At the CHGNet 0.3.0+D3(BJ) (machine-learned potential) level, strontium nickel tungstate (I4/m) (remark: not the ground state) shows a V/N of 12.5 A^3/atom. In experiments on it, the volume is 12.22 Å³/atom (diffraction).
At the r2SCAN level, AlB2-type tungsten diboride shows a V/N of 8.8 A^3/atom. Experiment gives WB2 (P6/mmm) a volume of 8.03 Å³/atom (diffraction).